HSE06 predicts that NiGeTeO6 in P42nm has a volume per atom of 10.2 Å³/atom.
rev-vdW-DF2 predicts that Mo2VReTe8 in Imm2 has a volume per atom of 25.1 Å³/atom.
r2SCAN gives MgSc2GeO6 in P-3m1 a volume per atom of 11.9 Å³/atom.
r2SCAN+rVV10 gives AlSi2C2N in P3m1 a volume per atom of 10.3 Å³/atom.
r2SCAN+rVV10 gives C10H10Br2Cl4N2O2U in C2/m a volume per atom of 14.5 Å³/atom. In experiments on C10H10Br2Cl4N2O2U (C2/m), the volume is 15.11 Å³/atom (293 K, diffraction).
LDA gives MgZn4SSe4 in R3m (at 4.5 GPa) a volume per atom of 20.6 Å³/atom.
PBEsol predicts that SrMgAg2Si2 in P-3m1 has a volume per atom of 20.2 Å³/atom.
r2SCAN gives Cs3Rb2UO6 in C2/m a volume per atom of 22.4 Å³/atom.
PBEsol predicts that PtCoSi4 in R-3m has a volume per atom of 14.1 Å³/atom.
r2SCAN+U+rVV10 predicts that C2H7CoO8P in P21/c has a volume per atom of 8.3 Å³/atom. Measurements on it find a volume of 8.55 Å³/atom (130 K, diffraction).
r2SCAN+D3(BJ) predicts that IF in Cmcm has a volume per atom of 28.9 Å³/atom.
HSE06 predicts that BaPtCd3 in I4mm has a volume per atom of 26.6 Å³/atom.